Benchmark for B1 NaBr

C11. Calculations give 38.52 GPa with DFT (PBE), 29.6 GPa with RPBE, 51.8 GPa with PBE+D3, 40.9 GPa with HSE06 hybrid DFT, 48.1 GPa with MS2, 32.1 GPa with BLYP, 44.69 GPa with PET-OMAD-S (machine-learned potential), 57.67 GPa with DFT-LDA, 37.74 GPa with TPSS, 50 GPa with r2SCAN+D4, 48.1 GPa with r2SCAN meta-GGA, 54.2 GPa with revPBE+D3, 41.4 GPa with PBE0 and 45.95 GPa with DFT (PBEsol). Measurements give 39.7 GPa (cubic, single crystal, 300 K).

Heat capacity at 300 K. Calculations give 51.46 J/(K mol NaBr) with DFT (PBEsol), 52.18 J/(K mol NaBr) with DFT (PBE), 50.78 J/(K mol NaBr) with DFT-LDA and 51.56 J/(K mol NaBr) with PET-OMAD-S (machine-learned potential). In the lab it is 51.4 J/(mol K) (heat capacity, 298 K) and 52.3 J/(mol K) (heat capacity, B1, 298 K).

LO phonon. Calculations give 215 cm⁻¹ with r2SCAN+D3, 195 cm⁻¹ with DFT (PBE), 215 cm⁻¹ with DFT-LDA, 203 cm⁻¹ with DFT (PBEsol), 209 cm⁻¹ with r2SCAN0, 207 cm⁻¹ with r2SCAN meta-GGA, 210 cm⁻¹ with r2SCAN+D4, 216 cm⁻¹ with revPBE+D3, 208 cm⁻¹ with r2SCANh, 186 cm⁻¹ with revPBE, 202 cm⁻¹ with PBE0, 213 cm⁻¹ with r2SCAN+rVV10, 201 cm⁻¹ with HSE06 hybrid DFT and 211 cm⁻¹ with PBE+D3. Measurements give 207 cm⁻¹.

Density. Calculations give 3.277 g/cm³ with DFT (PBEsol), 3.33 g/cm³ with r2SCAN+rVV10, 3.265 g/cm³ with r2SCAN meta-GGA, 3.26 g/cm³ with r2SCAN0 and 3.108 g/cm³ with DFT (PBE). In the lab it is 3.203 g/cm³ (cubic, 298 K).

Thermal expansion at 300 K. Calculations give 39.72 10⁻⁶/K with DFT (PBEsol), 34.06 10⁻⁶/K with DFT-LDA, 40.68 10⁻⁶/K with PET-OMAD-S (machine-learned potential) and 44.34 10⁻⁶/K with DFT (PBE). In the lab it is 41.9 10⁻⁶/K (295 K, compiled room-temperature measurements) and 41.8 10⁻⁶/K (cubic, single crystal).

Entropy at 300 K. Calculations give 86.74 J/(K mol NaBr) with PET-OMAD-S (machine-learned potential), 86.3 J/(K mol NaBr) with DFT (PBEsol), 82.36 J/(K mol NaBr) with DFT-LDA and 89.1 J/(K mol NaBr) with DFT (PBE). Experiment gives 86.82 J/(mol K) (standard entropy, single crystal, 298.15 K, low-temperature calorimetry), 87 J/(mol K) (standard entropy, cubic, 298 K) and 85.77 J/(mol K) (standard entropy, 298 K).

Band gap. Calculations give 5.22 eV with LAK, 4.06 eV with DFT (PBEsol), 4.02 eV with PBE+SOC, 5.57 eV with B3LYP, 5.02 eV with r2SCAN meta-GGA, 4.99 eV with SCAN, 5.30 eV with HSE06 hybrid DFT, 3.87 eV with DFT-LDA, 6.65 eV with GW (G0W0@PBEsol), 7.57 eV with TASK, 4.82 eV with r2SCAN-L, 6.74 eV with GW (G0W0@PBE), 3.84 eV with vdW-DF2 and 7.58 eV with TASK, on the r2SCAN+rVV10 structure. In the lab it is 7.1 eV.

Cohesive energy. Calculations give 3.01 eV/atom with r2SCAN meta-GGA, 3.1 eV/atom with AFQMC, on the r2SCAN+rVV10 structure, 2.97 eV/atom with RPA, on the r2SCAN+rVV10 structure, 3.104 eV/atom with AFQMC, 3.11 eV/atom with r2SCAN+rVV10, 3.09 eV/atom with diffusion Monte Carlo, on the r2SCAN+rVV10 structure and 2.81 eV/atom with DFT (PBE). In the lab it is 581 kJ/mol, or 3.01 eV per atom (heats of formation) and 138.6 kcal/mol, or 3.005 eV per atom.

Young's modulus. Calculations give 30.5 GPa with PBE0, 36.4 GPa with r2SCAN+rVV10, 28.27 GPa with DFT (PBE), 28.35 GPa with MACE-MPA-0 (machine-learned potential), 37.8 GPa with HSE06+D3, 24.3 GPa with RPBE, 32.82 GPa with optB88-vdW, 36.22 GPa with DFT-LDA, 30.1 GPa with BEEF-vdW, 33.6 GPa with r2SCANh, 34 GPa with r2SCAN meta-GGA, 30.81 GPa with DFT (PBEsol), 30.3 GPa with HSE06 hybrid DFT and 32.6 GPa with rev-vdW-DF2. Measurements give 28 GPa (cubic, 293 K, polycrystal average from single-crystal data) and 29 GPa.

Shear modulus. Calculations give 12.2 GPa with DFT (PBEsol), 12.1 GPa with HSE06 hybrid DFT, 12.2 GPa with PBE0, 11.27 GPa with DFT (PBE), 13.66 GPa with r2SCAN meta-GGA, 12.31 GPa with PET-OMAD-S (machine-learned potential), 13.4 GPa with vdW-DF3-opt2, 11.37 GPa with MACE-MPA-0 (machine-learned potential), 12.5 GPa with vdW-DF2, 9.71 GPa with RPBE, 13.8 GPa with MS2, 14.7 GPa with r2SCAN+D3, 14.23 GPa with DFT-LDA and 11.24 GPa with TPSS. Measurements give 11.57 GPa (rock salt, 295 K, Hill average of single-crystal constants, ultrasonic pulse), 11.4 GPa and 11.6 GPa.